Within r²SCAN, LiRh₂Sn intermetallic in Fm-3m (remark: without LO-TO splitting) is found to have a highest-frequency Γ mode without LO–TO splitting of 394 cm^-1. Within r²SCAN, AgLi₁₂O₂₉Si₆Ti₅ in Cmm2 is found to have a theoretical E_g of 0.99 eV. Within HSE06, the (011) surface plane of CdHK₂S₄Sb in P-1 (K-terminated, with SH and S beneath, from the bulk band edges) is found to have a surface ionization potential of 4.83 eV. Within r²SCAN, V6WFe in Amm2 is found to have a crystallographic density D_x of 8.53 g/cm³. Within r²SCAN+rVV10, the tantalum selenide TaSe₂ in R-3m is found to have an average second-order on-site IFC of Ta atoms of 179 N/m and an average second-order on-site IFC of Se atoms of 154 N/m. the manganese copper nitride Mn₇CuN₂ in P4/mmm was studied in HSE12s, where its largest single-site spin moment (m_max) equals 4.177 Bohr magnetons. O vacancy in Zr5Ti7O24 in Pc (site 2a at 0.06 0.34 0.33, in the growth that favours it most) was studied in r²SCAN with HSE06 band edges (remark: further charges may be stable), where its formation energy in the +2 charge state with the Fermi level at the valence band maximum equals -5.65 eV, its formation energy in the +1 charge state with the Fermi level at the valence band maximum equals -2.04 eV and its formation energy in the 0 charge state with the Fermi level at the valence band maximum equals 1.71 eV. Within r²SCAN+rVV10, CaSn4Te5 in R-3m is found to have an E_form of -0.58 eV atom⁻¹. the strontium lanthanum arsenide Sr₃LaAs₃ in P2₁3 was studied in r²SCAN+rVV10, where its linear pressure coefficient of E_g equals -46.7 meV/GPa, its theoretical bandgap volume deformation potential α_V equals 2.12 eV, its theoretical a_V (lowest direct gap) equals 2.12 eV and its K equals 45.4 GPa. Na3BiCr2S6 in C2/m was studied in r²SCAN, where its electron effective mass m* equals 1.50 mₑ. Bi4SnTe7 in P-3m1 (species: Te) was studied in r²SCAN+rVV10, where its tellurium release energy referenced to solid Te equals 0.43 eV per Te atom and its relative mass loss Δm/m_0 for the first Te removal step equals 10.4 %. Within ωB97X, MgZn6Te7 in R3m is found to have a theoretical maximum gap around the Fermi energy of 6.517 eV and a theoretical HOMO-LUMO gap of 6.517 eV. Within r²SCAN, the (20-1) surface plane of chromium phosphide CrP₂ in C2/m (P-terminated, with P and Cr beneath) is found to have a work function Φ of 5.35 eV. Within r²SCAN+U, the rubidium lead cobalt oxide Rb₂PbCoO₄ in I-4 is found to have an E_hull of 47 meV per atom, a crystallographic density D_x of 5.68 g/cm³ and a ΔE_f with SOC of -1.333 eV atom⁻¹. Hf₂Sn intermetallic in Cmmm was studied in PET-OMat-S (machine-learned potential), where its E_form equals -0.30 eV atom⁻¹. Within r²SCAN+U, Li4WO5 in I4 is found to have a static dielectric constant of 18.4. Within r²SCAN+rVV10, a thorium(IV) nitride (01-15)/cadmium bromide (0001) junction is found to have a separation work of 0.36 J/m^2, a minimum interfacial distance of 3.24 Å and an interfacial dipole of -0.25 eV. K2BrI in R-3m was studied in PET-OMAD-S (machine-learned potential), where its lowest q = 0 optical phonon frequency ν_opt (minus sign if imaginary) equals 56.70 cm^-1. Within PET-OMat-S (machine-learned potential), the vanadium zirconium tantalum oxide VZrTaO₆ in P4₂nm is found to have a Hill-averaged shear modulus G_H of 79.57 GPa, a Young's modulus (Voigt–Reuss–Hill average) of 210.9 GPa, a single-crystal elastic constant C11 of 254.3 GPa, a single-crystal elastic constant C12 of 174.2 GPa, a single-crystal elastic constant C13 of 142.2 GPa and a single-crystal elastic constant C33 of 402.8 GPa. Boron incorporated on the nitrogen sublattice (B_{N}) in sinoite (N₂OSi₂) was studied in r²SCAN with HSE06 band edges (remark: further charges may be stable), where its zero-phonon line for electron capture in charge state 0 equals 3.46 eV, its relaxation energy for electron capture in charge state 0 equals 0.84 eV, its mean phonon energy E_ph for capture of an electron by the 0 charge state equals 95 meV, its lower limit of the Huang-Rhys parameter for electron capture at q = 0 equals 8.9, its classical ΔE_b for nonradiative electron capture at charge 0 equals 2.05 eV and its peak emission energy E_em for electron capture at charge 0 (if radiative) equals 2.62 eV. Within r²SCAN, Ti₄Mn₃Fe intermetallic in I4/mmm (-1.6% [001] uniaxial strain) is found to have an avg. transverse strain ε_T of 0.394 %. Li₃LaBi₂ intermetallic in P-3m1 was studied in HSE06 with spin–orbit coupling, where its σ_a/τ (undoped, 300 K) equals 11 ×10¹⁸ per Ω m s, its σ_a/τ (undoped, 600 K) equals 15 ×10¹⁸ per Ω m s, its σ_a/τ (undoped, 900 K) equals 20 ×10¹⁸ per Ω m s, its intrinsic σ/τ along c at 300 K equals 13 ×10¹⁸ per Ω m s, its intrinsic σ/τ along c at 600 K equals 15 ×10¹⁸ per Ω m s and its intrinsic σ/τ along c at 900 K equals 18 ×10¹⁸ per Ω m s. Within r²SCAN+rVV10, C7H8O2 in P21/c is found to have a hole effective mass m_h* at 4° from [100] of 2.2 mₑ, a hole eff. mass (b direction) of 2.7 mₑ and a valence-band hole effective mass at an angle of 4° to the reciprocal axis c* of 15 mₑ. Within r²SCAN, the yttrium rhodium gallium germanide Y₂Rh₄GaGe₃ in P-4m2 is found to have an interband imaginary permittivity ε″ at 3 eV of 9.6 and an interband imaginary permittivity ε″ at 5 eV of 6.8. Cl₅Fr₂NbO in I4mm was studied in HSE06, where its theoretical min. direct gap equals 3.43 eV, its theoretical SOC-corrected band gap equals 3.27 eV and its theoretical direct gap E_g,dir with spin-orbit coupling included equals 3.35 eV. Within r²SCAN, the silver cadmium tin selenide Ag₂CdSnSe₄ in Pmn2₁ is found to have a κ_L along the highest-κ direction at 300 K (r2SCAN, BTE) of 0.68 W m⁻¹ K⁻¹. Within r²SCAN, the 121Sb Mössbauer spectrum of SmMnSbO in P4/nmm is found to have a Sb isomer shift δ (vs. InSb) of 1.26 mm/s, a signed quadrupole coupling constant (QCC) of Sb of 1.53 mm/s, a Sb-site V_zz of -3.49 ×10²¹ V/m² and a η_Q(Sb) of 0.00. the magnesium neptunium nitride Mg₃NpN₄ in I4/mmm was studied in r²SCAN, where its net magnetic moment μ equals 0.00 μ_B/atom. Within r²SCAN+rVV10, ordered TlTe₀.₅S₁.₅ in Pnma is found to have a ΔE(VB1–VB2) of 0.31 eV. γ-Cu₅Zn₈ was studied in r²SCAN (remark: metallic, and in good metals electrons carry most of the heat), where its κ_e (Wiedemann–Franz, 300 K) equals 110 W m⁻¹ K⁻¹, its ratio of bulk to shear moduli (K/G) equals 1.84, its speed of longitudinal sound waves equals 5.09 km s⁻¹, its transverse acoustic velocity equals 2.86 km s⁻¹, its Debye sound velocity v_D equals 3.18 km s⁻¹, its T_D equals 405 K and its minimum phonon thermal conductivity equals 1.1 W m⁻¹ K⁻¹. Experimentally, Cu5Zn8 (I-43m) has a Debye temperature of 433 K (calorimetric, heat capacity below 4.2 K). the francium copper cobalt sulfide FrCuCoS₂ in I-4m2 was studied in r²SCAN, where its ab-plane hole mass equals 1.4 mₑ. Within r²SCAN, antiperovskite AlCCe₃ is found to have a phonon contribution to the Helmholtz free energy (T = 50 K) of 27 meV per atom, a phonon contribution to the Helmholtz free energy (T = 100 K) of 21 meV per atom, a phonon contribution to the Helmholtz free energy (T = 200 K) of -3 meV per atom, a phonon contribution to the Helmholtz free energy (T = 298 K) of -38 meV per atom, a phonon contribution to the Helmholtz free energy (T = 600 K) of -188 meV per atom and a phonon contribution to the Helmholtz free energy (T = 1000 K) of -446 meV per atom.